First-principles data

r2SCAN gives Zr5PdSb3 (P63/mcm, hexagonal) a ρλ along the worst axis of 45.0 ×10⁻¹⁶ Ω m².

Experiment gives GaBr3 (P21/c) a volume of 32.76 Å³/atom (diffraction). PBE0 predicts that gallium bromide (GaBr3) (P21/c, monoclinic) has a volume of 42.7 Å3/atom.

HSE06 gives the (010) surface of HgZnS2 (Cm, monoclinic) (9.8 Å film) a calculated band gap of 2.19 eV.

r2SCAN gives BaNiIrGa (R3m, rhombohedral) a barium electric field gradient (V_zz) of -19.3 ×10²¹ V/m², an asymmetry parameter of the electric field gradient at Ba of 0.00, a Ba quadrupolar coupling magnitude of 110 MHz, a Ba NQR frequency ν_NQR (highest line) of 55.1 MHz, a nickel electric field gradient (V_zz) of -2.91 ×10²¹ V/m² and an asymmetry parameter of the electric field gradient at Ni of 0.00.

r2SCAN predicts that Ba2Pd4GeAs3 (P-4m2) has a position of the reflectivity dip of 460 nm and a R at the reflectance dip of 22 %.

r2SCAN predicts that NiPd3Zn4 (I4/mmm, tetragonal) has a ΔE_f of -0.48 eV/atom.

HSE06 gives a F atom occupying an O lattice site in Sr2O(CN2) (R-3m, rhombohedral) (remark: further charges may be stable) a (+/0) defect level above the top of the valence band of 4.53 eV and a (+/0) defect level below the bottom of the conduction band of 0.38 eV.

r²SCAN with independent particles and HSE06's gap, at long wavelengths predicts that La3AlTiS7 (P63, hexagonal) has a long-wavelength birefringence in the independent-particle approximation of 0.877 and a static refractive index in the independent-particle approximation of 2.83.

rev-vdW-DF2 gives K7Ba2Ta3Se15 (P21, monoclinic) a ΔE_f of -1.15 eV/atom.

SCAN+rVV10 gives B3N2P (Imm2, orthorhombic) (-1.5% biaxial strain in the (100) plane) a calculated band gap of 1.09 eV.

HSE06 gives an Al-on-S antisite in chalcopyrite copper aluminium disulphide a (−/2−) defect level above the top of the valence band of 3.06 eV and a (−/2−) defect level below the bottom of the conduction band of 0.09 eV.

r2SCAN gives Ca2CeF8 (C2/m, monoclinic) a density of states effective mass for electrons of 24 m0, a N_c at 300 K of 2.9e+21 cm^-3, an energy separation to the next conduction band of 0.04 eV, an effective hole mass of 15 m0, a m*_DOS,h of 22 m0 and a 300 K effective density of valence-band states N_V of 2.5e+21 cm^-3.